Simulation summary

At the PET-OMat-S (machine-learned potential) level, InGaZnO4 in R3m, no. 160 (+1.5% [1-100] uniaxial strain) shows a volume per atom of 12.2 Å³ per atom. According to r2SCAN, Ca2BiInO6 in P2_1/c, no. 14 has a 11 component of the elastic stiffness tensor in Voigt notation of 217 GPa, a 12 component of the elastic stiffness tensor in Voigt notation of 104 GPa, a 13 component of the elastic stiffness tensor in Voigt notation of 87.3 GPa, a 22 component of the elastic stiffness tensor in Voigt notation of 262 GPa, a 23 component of the elastic stiffness tensor in Voigt notation of 91.9 GPa and a 33 component of the elastic stiffness tensor in Voigt notation of 217 GPa. According to r²SCAN+rVV10, K2MgPuSe4 in P2/m, no. 10 has an effective electron mass at 8° to the [10−1] direction of 5.5 m_0 and a b-axis electron effective mass of 13 m_0. At the r²SCAN+U level, CrSiF6 in P-1, no. 2 shows a theoretical direct gap Eg^dir of 2.08 eV. According to r2SCAN, Ni3IrGe4 in Pm, no. 6 has an electron occupation of the 4p subshell per germanium atom of 2.8 and a barycentre of the filled part of the Ge 4p band referenced to the Fermi energy of -4.15 eV. At the r²SCAN+rVV10 level, cotunnite-type PbBr2 in Pnma shows an energy above hull (E_hull) of 0.0 meV/atom, a cohesive energy of 3.08 eV/atom, a density of 6.73 g cm⁻³ and a formation energy per atom including spin-orbit coupling of -0.957 eV/atom. Experiment gives PbBr2 (Pnma) a cohesive energy of 2.4 eV per atom, a density of 6.68 g/cm³ and a formation enthalpy of -278.7 kJ/mol (standard enthalpy quoted from a thermochemical table). At the r2SCAN level, a V_Pt^{×} center in Sr2Pt2In in C2/c, no. 15 (Pt-rich limit) shows a formation energy of 2.12 eV. At the r2SCAN level, K2BaOsO4 in I-4m2, no. 119 shows an energy above hull (E_hull) of 5 meV/atom, a cohesive energy of 4.73 eV/atom, a density of 5.54 g cm⁻³ and a formation energy per atom including spin-orbit coupling of -1.826 eV/atom. According to r2SCAN, Y12Ni6Au in Im-3, no. 204 has a bulk elastic modulus of 58 GPa. According to r2SCAN, Ba6Cu3N5 in P4_2mc, no. 105 has an electron mass m* in the basal (ab) plane of 0.87 m_0 and a me* along c of 0.69 m_0. At the r2SCAN level, crystalline Ta3HfN4 on amorphous ZrO2 with 2 O/nm² between them (remark: a learned potential made the glass) shows a work function Φ of the detached electrode of 5.757 eV and a work of separation W_sep without relaxation of 2.533 J/m^2. At the r2SCAN level, Sc3PdZn3Ge2 in P-62m, no. 189 shows a Pd quadrupolar coupling constant CQ (absolute value) of 15.0 MHz, a highest zero-field quadrupole resonance frequency of the Pd nuclei of 4.49 MHz, an EFG tensor eigenvalue Vzz for Zn of -3.73 ×10²¹ V/m², a quadrupole asymmetry parameter for zinc of 0.64, a Zn quadrupolar coupling constant CQ (absolute value) of 11.0 MHz and a highest zero-field quadrupole resonance frequency of the Zn nuclei of 3.09 MHz. At the r²SCAN with HSE06 band edges level, a La_Ca center in ordered Sr0.75Ca0.25HfO3 in Pm, no. 6 (remark: further charges may be stable) shows a number of unpaired electrons in the +1 charge state of 0.00 and a number of unpaired electrons in the 0 charge state of 1. At the r²SCAN+rVV10 level, LiCuCl4 in P21/c shows an E_form of -1.10 eV/atom. According to r²SCAN with HSE06 band edges, a V_Ni center in ZrNiSn half-Heusler (at the allowed chemical potentials that minimize its formation energy) has a formation energy with the Fermi level at midgap of 1.03 eV. According to r2SCAN, Tl4CdO3 in R-3m has a magnetic moment per atom of 0.00 μB/atom.